With r²SCAN, we obtain for TaNbSi (P3m1) a formation energy from the elements of -0.05 eV/atom. With r²SCANh, we obtain for monoclinic Pb₃(PO₄)₂ (C2/c) a net magnetic moment μ of 0.00 μB per atom. Calculations on Pb₃HfSiS₇ (P6₃) with r²SCAN+rVV10 yield a cell volume per atom of 24.3 A^3/atom. With r²SCAN, we obtain for AlB2-type NbB₂ (uniaxially strained by +2% along [112̄0]) a min. optical phonon freq. at Γ (imag. as negative) of 402.4 cm-1, an electron-phonon interaction constant lambda of 0.775 and an electron mean free path at 300 K of 6.873 nm. When unstrained NbB2 (P6/mmm) is measured, the electron–phonon coupling constant is 0.36 (polycrystal, by McMillan's formula, McMillan formula from calorimetric Tc and Debye temperature). With r²SCAN+D3(BJ), we obtain for CaMg₂Bi₂ (P3̄m1) (uniaxially strained by +3% along [0001]) a direction-averaged hole mass m_h (harmonic mean) of 0.157 m_e, an E_strain of 4.769 meV atom⁻¹ and a longitudinal stress in uniaxial tension (+) or compression (−) of 1.822 GPa. Experiment gives unstrained CaMg2Bi2 (P-3m1) a hole mass of 0.46 m_e (single crystal, density-of-states mass from room-temperature Seebeck and Hall data). With r²SCAN, we obtain for IrAl₃ (P6₃/mmc) a cell volume per atom of 15.3 A^3/atom. Calculations on Ni₃Se₂S (P6₃/mmc) (transition: Néel) with r²SCAN fit to orders yield a Weiss constant from a fit to ordered spin states of -860 K. With GW (G0W0 from PBE), we obtain for zincblende ZnS (F4̄3m) (at 3 GPa) a computed bandgap of 3.54 eV. Experiment gives ZnS (sphalerite, F-43m) at ambient pressure a band gap of 3.6 eV. Calculations on Ir2GaB2 (I4/mmm) with PBE yield a net magnetic moment μ of 0.00 μB per atom. With r²SCAN, we obtain for EuCuTeF (P4/nmm) a density of 7.44 g cm⁻³ and a cohesive energy per atom of 4.36 eV/atom. Calculations on NaICl2 (R-3m) with r²SCAN+rVV10 yield a density of 2.98 g cm⁻³ and a cohesive energy per atom of 2.46 eV/atom. Calculations on Na₂LiAlF₆ (P2₁/c) with r²SCAN yield a density of 3.11 g cm⁻³, a formation energy ΔE_cp relative to the most competing phases of 0 meV atom⁻¹ and a cohesive energy per atom of 4.70 eV/atom.